Simulation summary

Zr₃Sn (Pm3̄m, cubic)
functional: PBEsol, harmonic
softest optical mode frequency at q = 0 in GGA-PBEsol (negative if unstable): 149 1/cm
PBEsol wavenumber of the highest mode at q = 0 with no LO-TO correction: 187 1/cm
PBEsol-calculated frequency of the lowest-lying cell-doubling phonon (negative for an unstable mode): 58 1/cm
PBEsol minimum phonon frequency ω_min (negative if imaginary, otherwise set to 0): -11 1/cm
maximum phonon frequency (PBEsol): 206 1/cm

NaHfReH6 (F-43m)
functional: PBEsol, harmonic
softest optical mode frequency at q = 0 in GGA-PBEsol (negative if unstable): 131 1/cm
PBEsol wavenumber of the highest mode at q = 0 with no LO-TO correction: 1911 1/cm
PBEsol-calculated frequency of the lowest-lying cell-doubling phonon (negative for an unstable mode): 87 1/cm
PBEsol minimum phonon frequency ω_min (negative if imaginary, otherwise set to 0): 0 1/cm
maximum phonon frequency (PBEsol): 1912 1/cm
centroid of the PBEsol phonon density of states: 749 1/cm

SrRh₂Ge₂ (I4/mmm, tetragonal), element: Ge
functional: PBEsol, harmonic
softest optical mode frequency at q = 0 in GGA-PBEsol (negative if unstable): 125 1/cm
PBEsol wavenumber of the highest mode at q = 0 with no LO-TO correction: 263 1/cm
PBEsol-calculated frequency of the lowest-lying cell-doubling phonon (negative for an unstable mode): 70 1/cm
PBEsol minimum phonon frequency ω_min (negative if imaginary, otherwise set to 0): 0 1/cm
maximum phonon frequency (PBEsol): 263 1/cm
centroid of the PBEsol phonon density of states: 166 1/cm

UFe3B2 (P6/mmm)
functional: PBEsol, harmonic
softest optical mode frequency at q = 0 in GGA-PBEsol (negative if unstable): 36 1/cm
PBEsol wavenumber of the highest mode at q = 0 with no LO-TO correction: 704 1/cm
PBEsol-calculated frequency of the lowest-lying cell-doubling phonon (negative for an unstable mode): 37 1/cm
PBEsol minimum phonon frequency ω_min (negative if imaginary, otherwise set to 0): -11 1/cm
maximum phonon frequency (PBEsol): 766 1/cm

SrTa₂O₆ (P4/mmm, tetragonal)
functional: PBEsol, harmonic
softest optical mode frequency at q = 0 in GGA-PBEsol (negative if unstable): 64 1/cm
PBEsol wavenumber of the highest mode at q = 0 with no LO-TO correction: 894 1/cm
PBEsol-calculated frequency of the lowest-lying cell-doubling phonon (negative for an unstable mode): -20 1/cm
PBEsol minimum phonon frequency ω_min (negative if imaginary, otherwise set to 0): -20 1/cm
maximum phonon frequency (PBEsol): 978 1/cm

CsBi₂F₇ (Cmmm, orthorhombic)
functional: PBEsol, harmonic
softest optical mode frequency at q = 0 in GGA-PBEsol (negative if unstable): -32 1/cm
PBEsol wavenumber of the highest mode at q = 0 with no LO-TO correction: 443 1/cm
PBEsol-calculated frequency of the lowest-lying cell-doubling phonon (negative for an unstable mode): -39 1/cm
PBEsol minimum phonon frequency ω_min (negative if imaginary, otherwise set to 0): -39 1/cm
maximum phonon frequency (PBEsol): 484 1/cm

layered LiCoO₂ (R3̄m, rhombohedral)
functional: PBEsol, harmonic
softest optical mode frequency at q = 0 in GGA-PBEsol (negative if unstable): 239 1/cm
PBEsol wavenumber of the highest mode at q = 0 with no LO-TO correction: 585 1/cm
PBEsol-calculated frequency of the lowest-lying cell-doubling phonon (negative for an unstable mode): 84 1/cm
PBEsol minimum phonon frequency ω_min (negative if imaginary, otherwise set to 0): 0 1/cm
maximum phonon frequency (PBEsol): 624 1/cm
centroid of the PBEsol phonon density of states: 410 1/cm
observed: highest zone-centre phonon = 595 cm⁻¹ (rhombohedral layered, Raman spectroscopy)

BaCu₂As₄ (I4/mmm, tetragonal), element: Ba
functional: PBEsol, harmonic
softest optical mode frequency at q = 0 in GGA-PBEsol (negative if unstable): -19 1/cm
PBEsol wavenumber of the highest mode at q = 0 with no LO-TO correction: 264 1/cm
PBEsol-calculated frequency of the lowest-lying cell-doubling phonon (negative for an unstable mode): -26 1/cm
PBEsol minimum phonon frequency ω_min (negative if imaginary, otherwise set to 0): -26 1/cm
maximum phonon frequency (PBEsol): 267 1/cm

NaCl-type SnAs
functional: PBEsol, harmonic
softest optical mode frequency at q = 0 in GGA-PBEsol (negative if unstable): 97 1/cm
PBEsol wavenumber of the highest mode at q = 0 with no LO-TO correction: 97 1/cm
PBEsol-calculated frequency of the lowest-lying cell-doubling phonon (negative for an unstable mode): 43 1/cm
PBEsol minimum phonon frequency ω_min (negative if imaginary, otherwise set to 0): 0 1/cm
maximum phonon frequency (PBEsol): 163 1/cm
centroid of the PBEsol phonon density of states: 111 1/cm

Na₂AgBr₃ (P3̄m1, trigonal)
functional: PBEsol, harmonic
softest optical mode frequency at q = 0 in GGA-PBEsol (negative if unstable): 28 1/cm
PBEsol wavenumber of the highest mode at q = 0 with no LO-TO correction: 204 1/cm
PBEsol-calculated frequency of the lowest-lying cell-doubling phonon (negative for an unstable mode): 14 1/cm
PBEsol minimum phonon frequency ω_min (negative if imaginary, otherwise set to 0): 0 1/cm
maximum phonon frequency (PBEsol): 207 1/cm
centroid of the PBEsol phonon density of states: 99 1/cm

CsInPo₂ (I4/mcm, tetragonal)
functional: PBEsol, harmonic
softest optical mode frequency at q = 0 in GGA-PBEsol (negative if unstable): 29 1/cm
PBEsol wavenumber of the highest mode at q = 0 with no LO-TO correction: 157 1/cm
PBEsol-calculated frequency of the lowest-lying cell-doubling phonon (negative for an unstable mode): 16 1/cm
PBEsol minimum phonon frequency ω_min (negative if imaginary, otherwise set to 0): 0 1/cm
maximum phonon frequency (PBEsol): 160 1/cm
centroid of the PBEsol phonon density of states: 72 1/cm